{"compound": "Te", "space_group": "R-3", "method": "PET-OMAD-S (machine-learned potential)", "cell volume per atom [Å³ per atom]": 32.9, "measured": "Te (P3121): volume = 34.00 Å³/atom (diffraction)"}
{"compound": "Hf2 N1 Sc1", "space_group": "No. 194", "system": "uniaxial strain ∥ [11-20]: +2.4%", "method": "HSE", "cell volume per atom [Å³ per atom]": 18.0}
{"compound": "Ir1 O6 Sc3", "space_group": "No. 148", "system": "(0001) biaxial strain, ε = -1%", "method": "r²SCAN", "cell volume per atom [Å³ per atom]": 11.8}
{"compound": "Cd1 La2 P4", "space_group": "No. 4", "method": "r²SCAN", "cell volume per atom [Å³ per atom]": 23.8}
{"compound": "As1 Au4 Ba2 Ca2 P3", "space_group": "No. 8", "method": "PET-OMAD-S (machine-learned potential)", "cell volume per atom [Å³ per atom]": 22.9}
{"compound": "I2 Nb1 Te2", "space_group": "No. 12", "method": "r²SCAN+rVV10", "cell volume per atom [Å³ per atom]": 33.1}
{"compound": "Pb5 Sn1 Te6", "space_group": "No. 12", "system": "(100) biaxial strain, ε = +2.25%", "method": "GGA-PBEsol", "cell volume per atom [Å³ per atom]": 33.7}
{"compound": "tungsten diselenide (WSe2)", "space_group": "No. 187", "system": "under 1 GPa", "method": "GFN1-xTB (tight binding)", "cell volume per atom [Å³ per atom]": 19.1, "measured": "WSe2 (P63/mmc) at ambient pressure: volume = 20.15 Å³/atom (diffraction)"}